First-principles data

Q: What does SevenNet-0 (machine-learned potential) give for Cu3Sn (P63/mmc)?
A: The ΔE_f is -0.01 eV per atom.
In experiments on Cu3Sn (orthorhombic Cu3Ti type, Pmmn), the formation enthalpy is -32.8 kJ/mol.

Task: estimate the r2SCAN+U result for LaCu3Cr4O12 (Im-3).
Answer: cell volume per atom 9.8 Å³ per atom

Task: estimate the r2SCAN+rVV10 result for cubic Ti3AlC(110)/orthorhombic MgTe2O5(001) (remark: this method failed a lab check: work of separation).
Answer: interface separation energy 5.25 J/m²

Q: What does DD-RSH-CAM give for Li on the Sr site in tetragonal GaLaSrO4 (No. 107) (remark: further charges may be stable)?
A: The transition level ε(0/+) measured from the VBM is 1.28 eV, the transition level ε(0/+) measured down from the CBM is 4.64 eV, the transition level ε(-/0) measured from the VBM is 2.01 eV and the transition level ε(-/0) measured down from the CBM is 3.91 eV.

Q: What does MS-B86bl give for Pb on the Si site (site 1 of 2) in trigonal Pt2Si (No. 157) (1 in 9)?
A: The substitutional energy is 3.55 eV.

Task: estimate the r2SCAN+U+rVV10 shifted to the HSE06 gap result for rhombohedral VTl3Na3Cl8 (No. 166).
Answer: long-wavelength refractive index 1.83, high-frequency dielectric constant ε_∞ 3.35, real part of the complex refractive index at 589 nm 1.88, birefringence in the long-wavelength limit 0.070, optical birefringence at 589 nm 0.077 and optical absorption edge at 1 μm⁻¹ (direct transitions only) 4.75 eV

Q: What does HSEsol give for monoclinic Cu3RbS2 (No. 12)?
A: The cell volume per atom is 18.3 Å³ per atom.

Task: estimate the r2SCAN result for hexagonal AlMnLa3S7 (No. 173).
Answer: E above hull 0.0 meV atom⁻¹, E_coh 5.34 eV per atom and calculated density 4.34 g cm⁻³

Task: estimate the r2SCAN+rVV10 and r2SCAN result for tetragonal AlAgTe2 (No. 122) (remark: signs depend on the cell's orientation).
Answer: piezoelectric strain coefficient d14 5.6 pC/N and piezoelectric strain coefficient d36 0.2 pC/N

Q: What does r2SCAN+rVV10 give for orthorhombic C5H5CuN3O5 (No. 62)?
A: The T_N is 11 K, the mean-field transition temperature T_MF is 29 K, the paramagnetic Curie–Weiss temperature is 13 K, the magnon bandwidth is 26 meV and the maximum spin wave speed c_max is 4.3 km/s.

Task: estimate the LDA result for orthorhombic CoMnGe.
Answer: magnetization M 1.27 μ_B/atom
In experiments on it, the net moment is 1.38 μB/atom.

Task: estimate the r2SCAN result for La2Hf2O7 (Cmc21).
Answer: elastic constant C44 23.4 GPa, elastic constant C55 93.2 GPa and elastic constant C66 77.8 GPa